Ga2SiS (space group I-42d), N on Si's site, in the growth that favours it most
functional: r2SCAN with HSE06 band edges
E_f(q = +1, EF = E_VBM): 1.50 eV
E_f(q = -1, EF = E_VBM): 4.29 eV

Cu6AuGe2 (space group Immm)
functional: r2SCAN
maximum ρλ over the transport axes: 16.5 ×10⁻¹⁶ Ω m²

Ca2AlVO6 (space group P21/c)
functional: r2SCAN+U
remark: without LO-TO splitting
highest phonon wavenumber at q = 0 (without LO–TO splitting): 828 cm⁻¹

SrCaGe2O6 (space group C2/c)
functional: r2SCAN
⟨q_Bader⟩(Sr): 1.63 e
⟨q_Bader⟩(Ca): 1.65 e
⟨q_Bader⟩(Ge): 2.43 e
⟨q_Bader⟩(O): -1.36 e

Sr3CrTi2O9 (space group P-3m1)
functional: r2SCAN
net magnetization: 0.0 μ_B/atom

SnMoSe4, chlorine incorporated on the selenium sublattice (next to 2 Mo and 1 Sn) in a sheet, 1-in-24 replacement
functional: r2SCAN
remark: doubtful: the result may have an error that comes from the set-up or the analysis
average bond length at the dopant site (3 nearest neighbors): 2.723 Å

Sr2ZnSbS5 (space group Cmc21)
functional: r2SCAN
⟨q_Bader⟩(Sr): 1.55 e
⟨q_Bader⟩(Zn): 0.92 e
⟨q_Bader⟩(Sb): 1.44 e
⟨q_Bader⟩(S): -1.09 e

BaGe7N10 (space group Pc)
functional: r2SCAN, of the electrons alone, at long wavelengths
birefringence magnitude: 0.044
refractive index (RI): 2.170

BaTe3 (space group P-421m)
functional: HSE06 with spin–orbit coupling
intrinsic carrier conc. (T = 900 K): 6.1e+16 per cm³

Rh3Ga16 (space group Ccce)
functional: r2SCAN
calculated bandgap energy: 0.0 eV

Na2DyBiSe4 (space group P2/m)
functional: r2SCAN+rVV10
remark: 4f levels left out
energy above the convex hull: 4 meV per atom
crystal density: 5.91 g/cm³
energy of formation including the spin-orbit interaction: -1.387 eV per atom

hexagonal molybdenum phosphide, under biaxial strain of +2% in the (11-20) plane, other dimensions fixed
functional: PBEsol
remark: without LO-TO splitting
highest phonon wavenumber at q = 0 (without LO–TO splitting): 388 cm⁻¹
expt.: unstrained MoP (P-6m2): highest zone-centre phonon 409 cm⁻¹ (single crystal, Raman at room temperature)

CdHg5S4Se2 (space group P1)
functional: rVV10
crystal density: 7.570 g/cm³
nearest-neighbor distance averaged over all atoms: 2.470 Å
lattice parameter along the a axis: 4.202 Å
cell length b: 7.483 Å
cell length c: 10.48 Å
average distance between Hg and its 2 nearest neighbours: 2.486 Å

LiNdTi2O6 (space group Pmc21)
functional: r2SCAN
powder SHG coefficient: 10.3 pm/V
maximum second-order NLO coefficient d for co-polarized fundamental and SH waves: 18.2 pm/V
nonlinear optical Miller delta δM: 0.143 pm/V

Cd2SiS4 (space group I-42m)
functional: AMSET without the carriers' screening of phonons (r2SCAN's bands fitted to HSE06's, with spin-orbit coupling)
fraction of electron scattering due to polar phonons in the pure crystal at 600 K: 96 %
ratio of the maximum n-type power factor along the best axis to the worst-axis power factor at the same carrier concentration (AMSET, 600 K): 1.2
n-type PF_max at 600 K (AMSET, best axis): 2.7 μW/(cm K²)
electron conductivity σn at 600 K (10¹⁹ electrons/cm³, AMSET): 43 S/cm
AMSET-calculated mobility at 600 K for an electron concentration of 10¹⁹ cm⁻³: 27 cm² V⁻¹ s⁻¹

CaNi2Ga2 (space group I4/mmm)
functional: r2SCAN
absolute value of the nuclear quadrupole coupling constant of nickel: 8.30 MHz
highest NQR transition frequency for Ni: 4.15 MHz
electric field gradient Vzz at Ga: 2.26 ×10²¹ V/m²
EFG asymmetry parameter η at the Ga site: 0.00
absolute value of the nuclear quadrupole coupling constant of gallium: 9.35 MHz
highest NQR transition frequency for Ga: 4.67 MHz

CrNi3Pt (space group C2/m)
functional: r2SCAN
μ0M: 0.41 T
Fermi-level spin polarization: -46 %

trigonal La2O3 (0001)/cubic K2PdCl6 (111) heterojunction
functional: r2SCAN+rVV10 with HSE06 band edges
valence band discontinuity ΔEv (positive if higher in La2O3): 1.15 eV
conduction band discontinuity ΔEc (positive if higher in La2O3): 4.28 eV

Ca2Pt4SnGe3 (space group P-4m2)
functional: r2SCAN
colour parameter L*: 82
a*: -1
CIE 1976 b* coordinate: 15
chroma in the CIE L*a*b* colour space: 15

AgScS2O8 (space group C2/m)
functional: PBEsol
heat of formation: -1.8 eV per atom

RaUO3 (space group Imma)
functional: r2SCAN+U
net magnetization: 0.0 μ_B/atom

GeSe2O6 (space group P21/c)
functional: PBEsol0
calculated Eg^dir: 6.548 eV
expt.: band gap 5.27 eV (powder, optical diffuse reflectance)

Bi2SnS5 (space group C2/m)
functional: r2SCAN+rVV10
volume per atom: 24 Å3/atom

Sc3Zr (space group P21/m)
functional: r2SCAN
remark: metallic, and in good metals electrons carry most of the heat
B/G: 1.65
vl: 5.50 km/s
shear wave velocity: 3.19 km/s
Debye sound velocity vD: 3.54 km/s
Debye temperature: 363 K
glass limit of κ_lat: 0.78 W/(m·K)

Au3Zn (space group Pm-3m)
functional: MACE-MPA-0 (machine-learned potential)
volume per atom: 17 Å3/atom
expt.: Au3Zn (Cmce): volume 16.26 Å³/atom (diffraction)

ZnInF4 (space group P1)
functional: r2SCAN
remark: signs depend on the cell's orientation
Pockels coefficient r32: -0.56 pm/V
Pockels coefficient r12: 0.49 pm/V
Pockels coefficient r53: 0.47 pm/V
Pockels coefficient r43: 0.45 pm/V
Pockels coefficient r62: 0.39 pm/V
Pockels coefficient r52: 0.30 pm/V

BaAu2Sb2 (space group P4/nmm)
functional: r2SCAN+rVV10
maximum ρλ over the transport axes: 45.1 ×10⁻¹⁶ Ω m²

CeFeSi2 (space group P-1)
functional: r2SCAN
elastic constant C44: 75.6 GPa
elastic constant C55: 79.2 GPa
elastic constant C66: 77.7 GPa
elastic constant C14: -15.9 GPa
elastic constant C15: -0.7 GPa
elastic constant C16: -0.5 GPa

Ca6VN5 (space group P63/mcm)
functional: r2SCAN
frequency of the highest phonon mode: 815 cm⁻¹
ωLO,max at Γ: 815 cm⁻¹
mean vibrational frequency: 296 cm⁻¹
equivalent Debye temperature for the first phonon frequency moment: 568 K
width of the largest phonon bandgap: 210 cm⁻¹
zero-point energy (ZPE): 55.0 meV per atom

CaMg2Cl6·12H2O (space group R-3)
functional: r2SCAN+rVV10
volume per atom: 11 Å3/atom
expt.: volume 11.41 Å³/atom (diffraction)

CaMn2O4 marokite, absolute temperature 600 K
functional: r2SCAN+U
lattice heat conductivity: 3.2 W/(m·K)
isotope-pure lattice thermal conductivity (LTC): 3.2 W/(m·K)
lattice thermal conductivity at a grain size of 100 nm: 2.8 W/(m·K)
phonon thermal diffusivity: 0.91 mm²/s
constant-volume volumetric heat capacity ρc_v: 3.53 MJ/(m³ K)
heat-capacity-weighted anharmonic linewidth-to-frequency ratio in percent: 4.4

HfTi2Ni3PdAs4 (space group Pm)
functional: r2SCAN
rms vibrational amplitude of hafnium along a single axis at T = 298 K: 0.066 Å
rms vibrational amplitude of titanium along a single axis at T = 298 K: 0.072 Å
rms vibrational amplitude of nickel along a single axis at T = 298 K: 0.078 Å
rms vibrational amplitude of palladium along a single axis at T = 298 K: 0.078 Å
rms vibrational amplitude of arsenic along a single axis at T = 298 K: 0.071 Å